DFT results

- AgPb (space group Pm-3m, No. 221): PBEsol average DOS within approximately ±0.4 eV of the Fermi level 0.329 states/eV per atom, mixing enthalpy (reference states: Pb and Ag, both in space group Im-3m) 76.28 meV atom⁻¹
- TiO<sub>2</sub> (space group Pmmn, No. 59): HSE06 theoretical minimum vertical gap between the valence and conduction bands 4.70 eV [experimental value: TiO2 (anatase, I41/amd): smallest direct gap = 3.98 eV (experiment quoted from earlier work)]
- In<sub>3</sub>AsSe<sub>2</sub>S (space group Amm2, No. 38): a calculation of effective masses (r2SCAN on HSE06+D3's structure, without spin-orbit coupling) minimum eigenvalue of the hole effective-mass tensor 0.33 m_0, effective hole mass m<sub>h</sub>* along the direction of largest mass 14.37 m_0, energy separation to the next band at the valence band maximum 0.24 eV, minimum energy separation to the next conduction band for states near the CBM 0.74 eV, minimum splitting between the top two valence bands near the VBM 0.23 eV
- sphalerite (ZnS): r2SCANh net magnetic moment μ 0.00 μB/atom
- C, two-dimensional structure, in-plane ε<sub>xx</sub> = ε<sub>yy</sub> = -1.2%: LCBOP (force field) E(ε) − E(0) 9.998 meV atom⁻¹, average in-plane stress (tensile positive) -5.285 N/m
- GaF3 (space group R-3c): PET-OMAD-S (machine-learned potential) G<sub>Hill</sub> 44.21 GPa, Young's modulus E in the Hill approximation 94.69 GPa, elastic constant C<sub>11</sub> 83.01 GPa, elastic constant C<sub>12</sub> -19.95 GPa, elastic constant C<sub>13</sub> 31.72 GPa, elastic constant C<sub>33</sub> 125.0 GPa
- CdI2-type HfSe<sub>2</sub>, biaxial ε<sub>∥</sub> = +3%, (0001) plane: HSEsol theoretical energy gap 0.98 eV [experimental value: unstrained HfSe2 (1T octahedral layered, P-3m1): band gap = 1.13 eV]
- strontiofluorite (SrF<sub>2</sub>), 6 GPa: PBE (remark: without LO-TO splitting) top zone-centre optical mode 315 cm^-1 [experimental value: SrF2 (fluorite, Fm-3m) at ambient pressure: highest zone-centre phonon = 383 cm⁻¹ (300 K)]
- GdGaH (space group Cmcm, No. 63): r2SCAN calculated density 7.73 g/cm^3, energy relative to competing phases 33 meV atom⁻¹, cohesive energy per atom 3.77 eV per atom, density of states at the Fermi energy 0.34 per eV per atom
- Na<sub>2</sub>VIO<sub>7</sub> (space group P-1, No. 2): r2SCAN+U modulus of elasticity in shear 23 GPa, modulus of elasticity 58 GPa
- ZrCl2 (space group Pnma): r2SCAN+rVV10 net magnetic moment μ 0.00 μB/atom
- BiKCs2F6 (space group Fm-3m, no. 225): r2SCAN net magnetic moment μ 0.00 μB/atom
- CuAl<sub>3</sub> (space group I4/mmm, No. 139): PBE volume 15.2 Å³/atom
- cubic BaF2 (space group Fm-3m), at 2 GPa: HSE06@PBE theoretical minimum direct band gap 9.227 eV [experimental value: BaF2 (fluorite, Fm-3m) at ambient pressure: smallest direct gap = 11.0 eV (single crystal, Γ15-Γ1 interband transition, above exciton peak, reflection spectra)]
- RbAuS (space group Cmcm), gap: HSE06, wavelength: 589, thickness: 500: an independent-particle absorption spectrum (r2SCAN, shifted to HSE06's gap) theoretical offset of the absorption edge above E<sub>g</sub> 0.56 eV, spread of the absorption onset energy E<sub>onset</sub> between polarisations 0.32 eV, absorption coefficient at 589 nm 0.00 per μm, maximum theoretical power conversion efficiency (PCE) of a solar absorber layer 500 nm thick 1.8 %, optical constant n at 589 nm 2.25, optical birefringence at 589 nm 0.449
- TlBa<sub>2</sub>PaO<sub>6</sub> (space group P2<sub>1</sub>/c, No. 14): HSE06 theoretical energy gap 3.97 eV
- CeNiAl2 (space group Cmcm): PET-OMat (∂P/∂T)_V at room temperature (MLIP) 1.63 MPa/K
- ScTiIn<sub>2</sub> (space group P4/mmm, No. 123): r2SCAN calculated density 6.46 g/cm^3, energy relative to competing phases 8 meV atom⁻¹, cohesive energy per atom 3.78 eV per atom, density of states at the Fermi energy 0.41 per eV per atom
- AlLi3Cl6 (space group R3, no. 146): HSE06 volume 25.4 Å³/atom
- Bi<sub>2</sub>FeInO<sub>6</sub> (space group R3, No. 146): LDA+U electron effective mass 2.20 m_0
- EuGeO<sub>4</sub>H<sub>2</sub> (space group I-42d, No. 122): r2SCAN (remark: the magnetic order is undecided) largest local moment 6.77 μ_B, saturation magnetic polarisation J<sub>s</sub> 0.91 T, absolute value of the spin polarization at E<sub>F</sub> 90 %, energy advantage of parallel spin alignment over the best alternative arrangement 2 meV per magnetic atom
- BaZnOTe (space group R3m, No. 160): r2SCAN theoretical minimum vertical gap between the valence and conduction bands 2.51 eV
- CoVO<sub>3</sub>F (space group P2<sub>1</sub>/m, No. 11): r2SCAN+U largest local moment 2.59 μ_B, saturation magnetic polarisation J<sub>s</sub> 0.00 T, energy advantage of parallel spin alignment over the best alternative arrangement -1.4 meV per magnetic atom
- ordered Rb<sub>0.5</sub>K<sub>0.5</sub>IO<sub>3</sub> (space group R3, No. 146): r2SCAN volume 18.3 Å³/atom